Computed values

1. diamond cubic Si in Fd-3m: DFT-PBE Poisson's ratio (Hill) 0.216, Vickers hardness (empirical model) 9.394 GPa, longitudinal acoustic velocity (polycrystalline average) 8.680 km/s, polycrystalline transverse sound velocity 5.222 km/s, elastic Debye temperature θ_D 628.8 K; vs experiment: Poisson's ratio 0.279, microindentation hardness 1150 kgf/mm², longitudinal speed of sound 9050 m/s (average value), transverse speed of sound 5.3 km/s (cubic), Debye temperature 658 K (diamond, below 4 K)
2. LuSBr in Pmmn: r2SCAN+D4 static relative permittivity 9.3
3. body-centered cubic V, biaxially strained by +0.5% in the (001) plane: DFT-r2SCAN (remark: doubtful) electrical resistivity at 300 K 30.4 micro-ohm cm; vs experiment: unstrained V (Im-3m): resistivity 19.9 μΩ cm (295 K, ideal, residual resistivity subtracted)
4. ScNiGa in Pnma, No. 62: DFT-PBE ρ 6.04 g/cm3, signed distance to the hull of all other phases (positive above) -34 meV per atom, cohesion energy 4.50 eV per atom, DOS at E_F 0.61 per eV per atom
5. MgZrSb in P4/nmm, No. 129: DFT-PBE mean atomic volume 23.5 Å³ per atom
6. Ba2CeTiO6 in C2/m, No. 12: DFT-r2SCAN high-frequency dielectric constant 5.37, lowest optical phonon frequency 16 1/cm, max. Gamma-point phonon frequency (incl. LO/TO splitting) 754 1/cm, maximum refractive index n over all polarization directions 2.32, largest principal value of Z*(Ti) 6.87 e
7. ordered inverse spinel Mg2VO4 in P4_122, No. 91: r2SCAN+U ρ 3.69 g/cm3, signed distance to the hull of all other phases (positive above) 21 meV per atom; vs experiment: Mg2VO4 (spinel, Fd-3m): density 3.66 g/cm³ (X-ray density)
8. TlCoS2 in R-3m, No. 166: DFT-PBE mean atomic volume 19.2 Å³ per atom
9. Hf4ZrC2N3 in Imm2, No. 44, biaxially strained by +1% in the (001) plane: DFT-PBEsol D(E) averaged from about 0.2 eV below to about 0.2 eV above E_F 0.273 states/eV per atom
10. TiCuAl in I4mm: MACE-MPA-0 (machine-learned potential) softest optical mode frequency at q = 0 (negative if unstable) 153.5 1/cm
11. PtHg4 in Im-3m, No. 229: DFT-r2SCAN ρ 13.36 g/cm3, signed distance to the hull of all other phases (positive above) -85 meV per atom, cohesion energy 1.66 eV per atom, DOS at E_F 0.21 per eV per atom
12. PdBi2 in I4/mmm: r2SCAN+rVV10 mean atomic volume 24.6 Å³ per atom; vs experiment: volume 24.46 Å³/atom (diffraction)
13. CuBeS2 in I-42d, No. 122: r2SCAN+rVV10 (remark: the magnetic order is undecided) maximum local magnetic moment 0.18 μB, spontaneous magnetization 0.07 T, magnitude of the spin polarization at the Fermi level 6 %, energy of the lowest non-ferromagnetic order relative to the ferromagnetic state 3 meV per magnetic atom
14. Ca3NSb in Pm-3m: vdW-DF-cx mean atomic volume 22.4 Å³ per atom; vs experiment: volume 22.87 Å³/atom (diffraction)
15. B2PSb in R3m, No. 160, biaxially strained by +1% in the (0001) plane: rev-vdW-DF2 softest optical mode frequency at q = 0 (negative if unstable) 149.7 1/cm
16. CsCu2I2Br in Cmcm: DFT-r2SCAN net spin moment 0.00 μ_B/atom
17. NaTlTe2 in R-3m, No. 166: r2SCAN+rVV10 heat of formation -0.43 eV per atom
18. UTaO5F in P-1: r2SCAN+rVV10 signed distance to the hull of all other phases (positive above) 30 meV per atom
19. LaAgSb2 in P4/nmm, No. 129: DFT-PBEsol C44 39.29 GPa, Poisson's ratio (Hill) 0.284, longitudinal acoustic velocity (polycrystalline average) 3.847 km/s, polycrystalline transverse sound velocity 2.114 km/s, elastic Debye temperature θ_D 238.3 K; vs experiment: Debye temperature 260 K (layered tetragonal Sb-square-net structure, single crystal, calorimetric, relaxation calorimetry)
20. Ca2CrVO6 in P2_1/c, No. 14: r2SCAN+U maximum altermagnetic spin splitting 0.08 eV, mean altermagnetic spin-splitting energy ⟨ΔE⟩ 0.015 eV, stabilization energy of the best altermagnetic state over the best non-altermagnetic state 2.5 meV per magnetic atom
21. 2H-GeC, biaxially strained by -1% in the (0001) plane: DFT-PBEsol total energy per atom referenced to zero strain 4.385 meV per atom, average in-plane stress (tensile positive) -5.254 GPa
22. Mg5InGa in P4/mmm: DFT-PBEsol computed band gap 0.00 eV
23. TlThN in P4/nmm, No. 129: DFT-r2SCAN Wulff-averaged surface energy 0.82 J m-2, largest {hkl} Wulff area fraction 44 %, ECS flatness 1.16, Wulff shape elongation 1, 5 nm particle formation energy -1.103 eV per atom
24. K4HI3 in R3m, No. 160: DFT-r2SCAN mean atomic volume 43.1 Å³ per atom